Computed values

Al2Ir (P4/mmm) by DFT-PBEsol -> crystal density 8.078 g/cm3, ⟨dNN⟩ 2.545 Å, a-axis length 4.255 Å, length of lattice vector c 2.796 Å, avg. NN distance at the Ir site (10 neighbors) 2.595 Å
Nb7B6C3 (Cmmm) by PBEsol, at 300 K with vibrations -> atomic volume at 300 K with phonon contributions (PBEsol) 10.46 Å3/atom; vs experimental value: volume 10.53 Å³/atom (diffraction)